Computed values

| compound | symmetry | system | method | remark | result | lab value |
|---|---|---|---|---|---|---|
| Ag$_{2}$PdSr$_{2}$ | C2/m, #12 | - | DFT (r2SCAN) | - | orbital-resolved DOS at E$_{F}$ for Sr 4d (eV⁻¹ per Sr atom) 0.44; orbital-resolved DOS at E$_{F}$ for Pd 4d (eV⁻¹ per Pd atom) 0.13; orbital-resolved DOS at E$_{F}$ for Ag 4d (eV⁻¹ per Ag atom) 0.026 | - |
| CuHgPtO4 | Imma | - | DFT (r2SCAN) | - | E_above_hull 4 meV/atom; atomization energy per atom 3.67 eV atom⁻¹; theoretical density 9.92 g/cm3; spin-orbit-corrected formation energy per atom -0.621 eV atom⁻¹ | - |
| CoGa$_{2}$Ir$_{4}$Mn$_{2}$Zr | P4/mmm, #123 | - | DFT (r2SCAN) | - | total magnetic moment per atom 0.86 μ_B/atom | - |
| CaAgScS3 | P21/m | self-trapped hole | DFT (r2SCAN) | no self-trapped carrier was found | energy gain upon self-trapping 0.00 eV | - |
| LaPd2Al10 | Fmmm | - | DFT (r2SCAN) | - | ω$_{p}$ 5.05 eV; rms Fermi velocity ⟨v_F²⟩^(1/2) 6.74 ×10⁵ m/s; ρ$_{0}$ × λ 14.1 ×10⁻¹⁶ Ω m²; plasma frequency along the direction where it is lowest 4.09 eV; plasma frequency along the direction where it is highest 5.66 eV; resistivity–mean free path product along the best axis 11.6 ×10⁻¹⁶ Ω m² | - |
| As$_{2}$K$_{2}$Si | Ibam, #72 | - | hybrid DFT (HSE06) | - | atomic volume 29.9 A^3/atom | - |
| AgGa$_{2}$O$_{6}$P | C2/c, #15 | - | DFT (r2SCAN) | - | EFG tensor eigenvalue V$_{zz}$ for P 0.21 ×10²¹ V/m²; asymmetry parameter of the electric field gradient at P 0.31 | - |
| L10 NiCu | P4/mmm | dilute Al solute | DFT (r2SCAN) | it replaces Cu; with a chemical potential of 0.0 eV for the replaced atom | heat of solution ΔH$_{sol}$ from the pure element -1.76 eV | - |
| Cl$_{4}$EuSr | P4/mmm, #123 | - | r2SCAN+rVV10 | - | spacing between the uppermost valence band and the next one of like spin 0.02 eV | - |
| Li$_{8}$O$_{9}$Ta$_{2}$ | P-1, #2 | vacant oxygen site, site 2i at 0.42 0.36 0.06 | r2SCAN with HSE06 band edges | - | zero-phonon line (ZPL) for hole capture at q = +1 3.70 eV; structural relaxation energy after a defect of charge +1 captures a hole 1.46 eV; average phonon energy ⟨ħω⟩ for hole trapping at a defect of charge +1 66 meV; S (Huang–Rhys, lower bound) for h⁺ capture at q = +1 22.3; classical NMP hole-capture barrier (initial charge state +1) 0.86 eV; emission peak energy for radiative hole capture in charge state +1 2.24 eV | - |
| CsB3O5 | P212121 | - | hybrid DFT (HSE06) | - | a-axis lattice constant 6.003 Å; unit-cell edge length b 8.471 Å; unit cell dimension c 9.941 Å | a = 6.18, b = 8.48, c = 9.17 Å (diffraction, on the paper's own axes) |
| Al$_{2}$Mg$_{2}$SSe$_{4}$ | P-3m1, #164 | - | r2SCAN+rVV10 | - | shortest Al–Se bond length 2.28 Å; shortest Mg–Se bond length 2.64 Å; shortest Mg–S bond length 2.66 Å | - |
| FrPu2F8 | C2/m | - | r2SCAN+U | - | magnetization 0.57 T | - |
| ordered Ca$_{0.8}$Ba$_{0.2}$Te | I4/mmm, #139 | on the lattice of Ca4PbTe5 | SCAN+rVV10 | - | calculated E$_{gap}$ 1.62 eV | - |
| AsGa$_{3}$Se$_{3}$ | Cm, #8 | - | r2SCAN + spin-orbit coupling | The undoped crystal's own electrons and holes change the coefficient by 10 μV/K or more up to 10¹⁸ per cm³ at 900 K, and the second set's often at heavier doping and lower temperature too. Those values hang on the gap, and on giving electrons and holes the same relaxation time. r2SCAN usually makes a gap too narrow. HSE06 gives these bands a gap of 1.31 eV | n$_{i}$ at 600 K 1.2e+16 cm^-3; n$_{i}$ at 900 K 3.2e+17 cm^-3 | - |
| N$_{3}$Y$_{2}$Zr$_{2}$ | C2/m, #12 | - | DFT (r2SCAN) | - | modulus of elasticity in shear 106 GPa; E-modulus 260 GPa | - |
| Zr4Al11Si | Pmmm | - | DFT (r2SCAN) | - | Bader volume averaged over Zr sites 16.2 Å^3; Bader volume averaged over Al sites 16.8 Å^3; Bader volume averaged over Si sites 22.6 Å^3 | - |
| La$_{3}$Pd$_{3}$Te$_{4}$ | I-43d, #220 | - | r2SCAN+rVV10 | - | 400–700 nm absorption cross section per volume of a sphere in water in the small-particle limit 8.7 μm²/μm³; 700–1350 nm absorption cross section per volume of a sphere in water in the small-particle limit 2.9 μm²/μm³ | - |
| Cl$_{6}$Na$_{3}$Sc | P2$_{1}$/c, #14 | - | r2SCAN+rVV10 | - | atomic volume 22.7 A^3/atom | - |
| As$_{2}$Ca$_{2}$Sr | P-3m1, #164 | - | r2SCAN+rVV10 | - | incompressibility 41 GPa | - |
| Ca$_{3}$Ni$_{2}$Zn$_{7}$ | R-3m, #166 | - | DFT (r2SCAN) | - | ε$_{1}$ at 633 nm -8.7; imaginary dielectric function ε$_{2}$(633 nm) 14 | - |
| LiSr2Be(B2O5)(BO3) | P21/c | - | DFT (r2SCAN) | - | n(B 2p) per atom summed over filled states 1.1; centre of gravity of the occupied B 2p states with respect to the top of the valence band -4.14 eV; n(O 2p) per atom summed over filled states 5.0; centre of gravity of the occupied O 2p states with respect to the top of the valence band -2.46 eV | - |
| NiPtSi | Pnma, #62 | - | DFT (r2SCAN) | - | EFG tensor eigenvalue V$_{zz}$ for Ni 0.39 ×10²¹ V/m²; asymmetry parameter of the electric field gradient at Ni 0.92; Ni quadrupolar coupling constant C$_{Q}$ (absolute value) 1.52 MHz; highest Ni NQR frequency 0.860 MHz; EFG tensor eigenvalue V$_{zz}$ for Si 0.37 ×10²¹ V/m² | - |
| γ′-Co$_{3}$Ta | - | hafnium atom occupying a tantalum lattice site, 1 in 8 | DFT (LDA) | - | DOS near E$_{F}$ (about ±0.4 eV) 1.174 states/eV per atom | - |
| BiS$_{2}$Zr | C2/c, #15 | - | DFT (r2SCAN) | - | unscreened free-electron (Drude) plasma energy 5.00 eV; lowest principal unscreened plasma frequency 4.05 eV; energy of the lowest plasmon mode 8.28 eV; LSPR quality factor −ε′/ε″ (λ = 633 nm) 0.12; solar absorptance α$_{s}$ (opaque) 45 %; visible light transmittance of a 10 nm film 52 % | - |
| Al$_{4}$AsS$_{3}$ | I4/mmm, #139 | - | CHGNet 0.3.0 (machine-learned potential) | - | minimum optical phonon frequency ω$_{min}$ at the Γ point (imaginary modes negative) -335.8 1/cm | - |
| CoIrLa$_{8}$Pt$_{2}$ | P2/m, #10 | - | DFT (r2SCAN) | - | N(E$_{F}$) with SOC 0.70 per eV per atom; cohesive energy including spin-orbit coupling 4.91 eV atom⁻¹ | - |
| SrGeO3 | Pm-3m | at 10 GPa | DFT-PBEsol | - | atomic volume 10.5 A^3/atom | SrGeO3 (C2/c) at ambient pressure: volume 15.91 Å³/atom (293 K, diffraction) |
| Cl$_{7}$Mg$_{2}$Tl$_{3}$ | Cmmm, #65 | - | r2SCAN+rVV10 | - | EFG tensor eigenvalue V$_{zz}$ for Mg 0.55 ×10²¹ V/m²; asymmetry parameter of the electric field gradient at Mg 0.77; Mg quadrupolar coupling constant C$_{Q}$ (absolute value) 2.64 MHz; highest Mg NQR frequency 0.725 MHz | - |
| P$_{3}$SSe$_{2}$Y$_{6}$ | C2/m, #12 | - | DFT (r2SCAN) | - | wavelength of the dip in reflectivity 630 nm; reflectance at the dip 6 % | - |
| AgBSe$_{2}$ | P-1, #2 | - | r2SCAN+rVV10 | - | elastic constant C$_{11}$ 32.1 GPa; elastic constant C$_{12}$ 23.9 GPa; elastic constant C$_{13}$ 18.5 GPa; elastic constant C$_{22}$ 32.2 GPa; elastic constant C$_{23}$ 13.0 GPa; elastic constant C$_{33}$ 21.9 GPa | - |
| P$_{2}$PtTh$_{2}$ | P6$_{3}$/mmc, #194 | - | DFT (r2SCAN) | - | ε$_{1}$ at 633 nm 1.2; imaginary dielectric function ε$_{2}$(633 nm) 12 | - |